DFT results

According to r2SCAN meta-GGA, hcp magnesium metal (P63/mmc, no. 194) (biaxially strained by +4.5% in the (10-10) plane) (remark: without LO-TO splitting) has an ω_max(Γ) of 223 cm^-1. When unstrained Mg (hcp, P63/mmc) is measured, the highest zone-centre phonon is 7.23 THz (290 K, Γ3+ mode, from force-constant fit to measured phonon data). At the r2SCAN meta-GGA level, xenotime-type lutetium arsenate (remark: without LO-TO splitting) shows an ω_max(Γ) of 890 cm^-1. Experimentally, it has a highest zone-centre phonon of 905 cm⁻¹ (polarised Raman). At the PET-OMat-S (machine-learned potential) level, LaZn (Pm-3m, no. 221) (biaxially strained by -1% in the (110) plane) (remark: without LO-TO splitting) shows an ω_max(Γ) of 120 cm^-1. According to r2SCAN+rVV10, CuKSe3Zr (Cmcm, no. 63) (remark: without LO-TO splitting) has an ω_max(Γ) of 236 cm^-1. At the r2SCAN meta-GGA level, L12 Cu3Pd (biaxially strained by +1.6% in the (001) plane) (remark: without LO-TO splitting) shows an ω_max(Γ) of 242 cm^-1. According to MACE-MPA-0 (machine-learned potential), CoCu5 (P2/m) (remark: without LO-TO splitting) has an ω_max(Γ) of 237 cm^-1. At the DFT (PBEsol) level, TlYTe2 (R-3m) (remark: without LO-TO splitting) shows an ω_max(Γ) of 177 cm^-1. At the r2SCAN meta-GGA level, berlinite (AlPO4) (P3121) (remark: without LO-TO splitting) shows an ω_max(Γ) of 1229 cm^-1. According to DFT (PBEsol), MoN2Ta (P-6m2, no. 187) (remark: without LO-TO splitting) has an ω_max(Γ) of 612 cm^-1. At the PET-MAD-S 1.6 (machine-learned potential) level, CHfNb (R3m, no. 160) (remark: without LO-TO splitting) shows an ω_max(Γ) of 584 cm^-1. According to r2SCAN+rVV10, BrHg2I3 (Cm, no. 8) (remark: without LO-TO splitting) has an ω_max(Γ) of 219 cm^-1. According to PET-OMat-S (machine-learned potential), AgTaW2 (Cmm2, no. 35) (remark: without LO-TO splitting) has an ω_max(Γ) of 189 cm^-1.